Task: estimate the r²SCAN+rVV10 result for RbCdBrCl2 in P4/mmm.
Answer: energy above hull 36 meV/atom, cohesive energy 2.92 eV/atom and density 3.95 g/cm³

Task: estimate the r2SCAN result for orthorhombic SrPbO3 in Pnma.
Answer: energy above hull 0.0 meV/atom, cohesive energy 4.56 eV/atom, density 7.71 g/cm³ and formation energy with spin-orbit coupling -1.883 eV/atom
In the lab, SrPbO3 (Pnma) shows a density of 7.79 g/cm³ (orthorhombic distorted perovskite) and a formation enthalpy of -949.4 kJ/mol (powder, 298.15 K, isoperibol solution calorimetry in 6M HCl).

Task: estimate the r²SCAN+rVV10 result for ordered InAs0.75P0.25 in P-43m.
Answer: energy above hull 3 meV/atom, cohesive energy 3.27 eV/atom and density 5.41 g/cm³

Q: What does r²SCAN+rVV10 give for In7S10 in R32?
A: The energy above hull is 64 meV/atom, the cohesive energy is 3.60 eV/atom and the density is 4.18 g/cm³.

Q: What does r²SCAN+rVV10 give for SrCaAg2Br6 in R3?
A: The energy above hull is 37 meV/atom, the cohesive energy is 3.49 eV/atom and the density is 4.51 g/cm³.

Q: What does r2SCAN give for NaCuSe2 in Pnnm?
A: The energy above hull is 11 meV/atom, the cohesive energy is 3.11 eV/atom and the density is 4.49 g/cm³.

Q: What does r2SCAN give for NaClF2 in P6_3/mmc?
A: The energy above hull is 9 meV/atom, the cohesive energy is 2.77 eV/atom and the density is 2.39 g/cm³.

Q: What does r2SCAN give for Cs2(PF6)I in R-3m?
A: The energy above hull is 4 meV/atom, the cohesive energy is 3.91 eV/atom, the density is 3.51 g/cm³ and the formation energy with spin-orbit coupling is -2.781 eV/atom.

Task: estimate the r2SCAN result for Ca3NCl3 in P21/m.
Answer: energy above hull 20 meV/atom, cohesive energy 4.33 eV/atom and density 2.55 g/cm³

Task: estimate the r²SCAN+rVV10 result for TlScIn2Cl6 in R-3.
Answer: energy above hull 24 meV/atom, cohesive energy 3.62 eV/atom, density 3.93 g/cm³ and formation energy with spin-orbit coupling -1.624 eV/atom

Q: What does r2SCAN give for CaAgP in P4/nmm?
A: The energy above hull is 62 meV/atom, the cohesive energy is 3.59 eV/atom and the density is 4.83 g/cm³.

Q: What does r²SCAN+rVV10 give for GaPSe2S2 in P1?
A: The energy above hull is 2 meV/atom, the cohesive energy is 3.45 eV/atom and the density is 3.73 g/cm³.